First-principles data

ScSi2 (space group Cmcm) (+4.5% shear strain between [010] and [100]) was studied in vdW-DF2, where its theoretical band gap equals 0.00 eV. Within r²SCAN+rVV10, melt-quenched amorphous TiO2–Ta2O5–GeO2–Nb2O5 (57.1 mol% TiO2, 14.9 mol% Ta2O5, 23.8 mol% GeO2, 4.2 mol% Nb2O5) (remark: a learned potential made the glass) is found to have an electronic dielectric constant of 4.46 and a static dielectric constant of 19.4. Cu4La5Mg (space group P4/mmm, tetragonal) was studied in DFT-r2SCAN, where its shear modulus equals 18.9 GPa, its Young's modulus equals 50.2 GPa, its Poisson ratio equals 0.33, its density equals 6.29 g/cm³, its hydrostatic bulk modulus equals 48.5 GPa and its universal anisotropy index equals 0.30. BaF6Sn (space group Fm-3m, cubic) was studied in DFT-PBEsol, where its lowest optical phonon at the zone centre (negative if imaginary) equals 13.29 cm⁻¹, its mean electronic relative permittivity equals 1.889, its long-wavelength refractive index (mean over directions) equals 1.375 and its birefringence (extraordinary less ordinary index) equals 0.000. Within r²SCAN+rVV10, melt-quenched amorphous Sb43Te57 (at.%) (remark: a learned potential made the glass) is found to have a harmonic heat capacity (100 K) of 0.169 J/(g K), a harmonic heat capacity (150 K) of 0.185 J/(g K), a harmonic heat capacity (200 K) of 0.191 J/(g K), a harmonic heat capacity (250 K) of 0.194 J/(g K), a harmonic heat capacity (300 K) of 0.195 J/(g K) and a harmonic heat capacity (400 K) of 0.197 J/(g K). Cl2IRb (space group P63/mmc, hexagonal) was studied in DFT-r2SCAN, where its mean electronic relative permittivity equals 2.443, its long-wavelength refractive index (mean over directions) equals 1.563 and its birefringence (extraordinary less ordinary index) equals 0.423. Within DFT-r2SCAN, Ge6Mg4Pt7 (space group Im-3m, cubic) is found to have a plasma frequency of 2.91 eV, a rms Fermi velocity of 4.55 ×10⁵ m/s and a resistivity times mean free path of 28.6 ×10⁻¹⁶ Ω m². Within r²SCAN+U, BCoO3 (space group P-1, triclinic) is found to have a field gradient Vzz (Co) of 13.9 ×10²¹ V/m², a field gradient's asymmetry (Co) of 0.09, a quadrupole coupling size (Co) of 141 MHz, a highest NQR line (Co) of 30.2 MHz, a field gradient Vzz (B) of 2.75 ×10²¹ V/m² and a field gradient's asymmetry (B) of 0.05. Mg2CoRh5B2 (space group P4/mbm) was studied in DFT-r2SCAN, where its mean Bader basin volume (Mg) equals 5.3 Å³, its mean Bader basin volume (Co) equals 11.1 Å³, its mean Bader basin volume (Rh) equals 17.9 Å³ and its mean Bader basin volume (B) equals 7.2 Å³. The Sn_Sc defect in ScTe (space group P63/mmc, hexagonal) (6.25% Sn doping) was studied in r²SCAN+SOC, where its density of states within about 0.4 eV of the Fermi level equals 0.641 states/eV per atom. ClMoNa3O4 (space group P4/nmm, tetragonal) was studied in r²SCAN+rVV10, where its lattice constant a equals 7.408 Å and its lattice constant c equals 5.270 Å. Measurements on ClMoNa3O4 (P4/nmm) find a = 7.494, c = 5.341 Å (296 K, diffraction). BBe4N (space group I41/amd, tetragonal) was studied in DFT-r2SCAN, where its magnetic moment equals 0.00 μB per atom. Al2BaSb4Sr2 (space group C2/m, monoclinic) was studied in r²SCAN+rVV10, where its electrons per atom (filled shells, Ba 5p) equals 6.0, its band centre from the Fermi level (filled shells, Ba 5p) equals -13.67 eV, its electrons per atom (filled shells, Al 3p) equals 1.9, its electrons per atom (filled shells, Sb 5s) equals 1.7, its band centre from the Fermi level (filled shells, Sb 5s) equals -9.21 eV and its electrons per atom (filled shells, Sb 5p) equals 4.3. B2MnO6Zr (10-14) (space group R-3, rhombohedral) (O-terminated, with O and MnZrB2O2 beneath) was studied in r²SCAN+U, where its filled surface states above valence top equals 0.56 eV and its tensile surface stress averaged over directions equals 1.2 N/m. Bi2CuS5Sn (space group Cmc21, orthorhombic) was studied in DFT-r2SCAN, where its formation energy equals -0.37 eV per atom. Within DFT-r2SCAN, Ca5Se8Y3 (space group R-3m, rhombohedral) is found to have a formation energy of -2.19 eV per atom.